Reported measurements

- AlPd (CsCl type, Pm-3m, Z = 1, high-temperature phase): unit cell volume (experimental) 27.98 Å³
- H8C3N2O (P21212, 28 atoms per cell, 150 K, diffraction): unit cell volume (experimental) 245.5 Å³